| formula | symmetry | system | experiment | method | calculated VBM–CBM gap [eV] |
|---|---|---|---|---|---|
| Pt₃Ga | No. 221 | in the unit cell of Pt₃Sn | - | LDA | 0.00 |
| Cs₂ThBr₆ | No. 164 | - | - | BLYP+SOC | 3.62 |
| Ti₂AlC MAX phase | No. 194 | - | band gap = 0 eV (MAX phase, a metal, no gap) | AM05 | 0.00 |
| InAl₃P₂As₂ | No. 115 | -1% strain applied along the [110] axis | - | PBEsol | 1.18 |
| Tl₂CdNpS₄ | No. 10 | - | - | HSE06 | 1.72 |
| Li₃CuHf₂Se₆ | No. 12 | - | - | HSE06 | 1.33 |
| C₈H₂₃AgN₂O₅ | No. 2 | - | - | r2SCAN+rVV10 | 3.86 |
| Ca₂Ga₀.₂₁₄Al₁.₇₈₆O₅ | No. 46 | random solid solution | - | HSE06 | 5.17 |
| Y₆Ge₅Te | No. 63 | - | - | r2SCAN | 0.00 |
| Mg5Y | - | (101) film, about 13 Å thick ({301} on the underlying tetragonal axes) | - | PBEsol | 0.00 |
| OsIn₂ | No. 70 | - | - | r2SCAN | 0.19 |
| InAl₂N₃ | No. 38 | - | - | mBJ | 2.57 |
| CoCu2 | P-3m1 | +3% biaxial strain in the (0001) plane, other dimensions held | - | mBEEF | 0.00 |
| GaAl₂Sb₃ | No. 20 | - | - | GW (G0W0 from PBE) | 1.41 |
| Ba2AlBi5 | I4mm | - | - | BLYP | 0.00 |
| La₅Ag₄Sn | No. 123 | - | - | r2SCAN | 0.00 |
| La₃GdY₄Bi₄ | No. 12 | - | - | HSE06 | 0.00 |
| TiSn₃O₈ | No. 21 | - | - | PBE0 | 5.27 |
| helvite (Be₃Mn₄Si₃O₁₂S) | - | - | - | RPBE | 2.79 |
| MgHg₂Zn₅Se₈ | No. 156 | in the unit cell of MgHg₂Zn₅S₈ | - | revTPSS | 0.59 |
| Na₃PuV₂Se₆ | No. 12 | - | - | HSE06 | 1.02 |
| La₂Zr₂O₇ | No. 12 | in the unit cell of Y₂Zr₂O₇ | - | HSE06 | 5.42 |
| MgNbO₃ | No. 161 | - | - | r2SCAN | 0.00 |
| Ca8As5Br | I-4 | - | - | HSE06 | 2.12 |
| C3H5NSe2 | P-1 | - | - | DD-RSH-CAM | 4.99 |
| CrIr₂Zn | No. 123 | - | - | r2SCAN | 0.00 |
| Se | No. 15 | biaxially strained by +1% in the (001) plane | unstrained Se (hexagonal, P3121): band gap = 1.74 eV (300 K) | LC-ωPBE | 6.74 |
| YCuSTe | No. 14 | strained +0.75% in shear between [010] and [100] | - | HSE06 | 1.18 |
| C₃₀H₁₂S₄ | No. 2 | - | - | PBE0 | 2.06 |
| Y4AgAl3 | Pmmm | - | - | TPSS | 0.00 |
| C₈H₂₀N₄P₂S₂ | No. 14 | - | - | HSE06 | 3.84 |
| Sr₂SnO₄ | No. 64 | - | optical gap = 4.6 eV (roughly, at an unstated temperature, by optical absorption) | GW (G0W0 from r2SCAN) | 5.24 |